crystal	symmetry	system	functional	remark	result	measured
C15 YPt2(100) on an orthorhombic ZrSi(010) substrate	-	-	r²SCAN+rVV10	-	work of separation W_sep 3.72 J/m^2; shortest interatomic distance across the interface 2.47 Å; interfacial contact potential -0.07 eV	-
BaRhZnIn	R3m	-	DFT (r2SCAN)	-	minimum rhodium–zinc bond distance d_min 2.56 Å; minimum rhodium–indium bond distance d_min 2.79 Å; minimum barium–zinc bond distance d_min 3.50 Å	-
amorphous Pb46Bi39W15 oxide	-	-	DFT (r2SCAN)	a learned potential made the glass	ε_s 24.208	-
Ba3Al2MoO9	P-3m1	at 4 GPa	PET-OMAD-S (machine-learned potential)	without LO-TO splitting	ω_max(Γ) 745 1/cm	-
KCa2Cd2Sb3	Pnma	-	r²SCAN+rVV10	-	electron effective mass for density of states calculations 0.37 m_0; effective density of states in the conduction band at 300 K 5.6e+18 per cm³; energy separation to the next conduction band 0.43 eV; valence-band hole effective mass 0.48 m_0; DOS effective mass m*_DOS (holes) 0.64 m_0; effective DOS N_v (T = 300 K) 1.3e+19 per cm³	-
post-perovskite MgSiO3	-	for T = 600 K	DFT (r2SCAN)	-	median heat-carrier speed in the least thermally conductive direction 4.3 km s⁻¹; median heat-carrier lifetime in the least thermally conductive direction 1.9 ps	-
Ti5Ru6Bi2	I4/mmm	-	DFT (r2SCAN)	-	net magnetization 0.00 μB per atom	-
HfS2	Fd-3m	Ta_Hf	r²SCAN with HSE06 band edges	further charges may be stable	number of unpaired electrons in the +1 charge state 0.00; number of unpaired electrons in the 0 charge state 1	-
Sc4Ru2PdCu	R-3m	-	DFT (r2SCAN)	-	incompressibility 132 GPa	-
ZnCu2Al2S6	P1	-	DFT-LDA	-	electronic DOS in a window of about ±0.4 eV centered on the Fermi energy 0.481 states/eV per atom	-
CaAuIn2	Cmcm	-	PBEsol + SOC	-	resistivity ρ at 300 K 17.0 μΩ cm	resistivity = 25 μΩ cm (295 K)
anti-ThCr2Si2-type Gd2BiO2	-	biaxially strained by +2% in the (001) plane, cell otherwise fixed	hybrid DFT (HSE06)	-	electronic DOS in a window of about ±0.2 eV centered on the Fermi energy 0.112 states/eV per atom; spin polarization ratio near the Fermi energy -1.72 %; largest atomic spin magnetic moment 6.939 μ_B; strain energy per atom 10.16 meV per atom; average in-plane stress (tensile positive) 3.703 GPa	-
Ba2ZnSe2F2	P-4m2	-	DFT (r2SCAN)	-	number of 5p electrons per barium atom in filled states 6.0; barycentre of the filled part of the Ba 5p band referenced to the valence band edge E_v -11.98 eV; number of 3d electrons per zinc atom in filled states 10; barycentre of the filled part of the Zn 3d band referenced to the valence band edge E_v -6.31 eV; number of 4p electrons per selenium atom in filled states 5.3; barycentre of the filled part of the Se 4p band referenced to the valence band edge E_v -1.42 eV	-
rock salt AgCl	Fm-3m	-	optB88-vdW	-	single-crystal elastic constant C33 68.7 GPa; single-crystal elastic constant C44 5.4 GPa; single-crystal elastic constant C66 5.4 GPa	C44 = 6.2 GPa (295 K)
Li2IrIn8	P4/mmm	(102) surface	DFT (r2SCAN)	-	E_surf 0.60 J/m^2	-
Y4SnSe2S	Imma	-	r²SCAN+rVV10	-	principal EFG component V_zz at the Sn site -0.90 ×10²¹ V/m²; EFG asymmetry (Sn) 0.84; principal EFG component V_zz at the S site -1.40 ×10²¹ V/m²; EFG asymmetry (S) 0.92; size of the S NMR quadrupolar coupling C_Q 2.36 MHz; highest-frequency S NQR line 1.33 MHz	-
TlSmSe2	R-3m	-	r²SCAN+rVV10	-	effective mass of electrons 0.71 m_0	-
HfSnS2Te2	P3m1	+3% strain applied along the [11-20] axis	HSE06+D3(BJ)	-	calculated energy gap 0.00 eV	-
HfSb	P213	-	DFT (r2SCAN)	-	theoretical density 11.29 g/cc; signed distance to the hull of all other phases (positive above) 12 meV per atom; cohesive energy E_c 5.07 eV/atom; density of states at the Fermi energy 0.40 per eV per atom	-
Co2AlSi2	P-3m1	Be_Si, doped with 8.33% beryllium	HSE03	-	electronic DOS in a window of about ±0.4 eV centered on the Fermi energy 0.316 states/eV per atom	-
CaNbVO6	P-31c	-	r²SCAN shifted to the HSE06 gap	-	lowest photon energy with direct absorption coefficient α_dir ≥ 1 μm⁻¹ 3.68 eV; calculated excess of the optical onset over the energy gap 0.10 eV; lowest photon energy with direct absorption coefficient α_dir ≥ 10 μm⁻¹ 3.73 eV; 589 nm absorption coefficient due to k-conserving transitions 0.00 per μm; ideal PCE at 0.5 μm absorber thickness (direct transitions only) 0.6 %	-
Y3Mg2C	Cmmm	-	DFT (r2SCAN)	-	principal EFG component V_zz at the Mg site 1.61 ×10²¹ V/m²; EFG asymmetry (Mg) 0.06; size of the Mg NMR quadrupolar coupling C_Q 7.73 MHz; highest-frequency Mg NQR line 2.32 MHz; principal EFG component V_zz at the C site 0.76 ×10²¹ V/m²; EFG asymmetry (C) 0.46	-
Ti4Fe2In5	P2/m	-	DFT (r2SCAN)	-	net magnetization 0.00 μB per atom	-
HfGaSe	P4/nmm	-	DFT (PBEsol)	-	incompressibility 118 GPa	-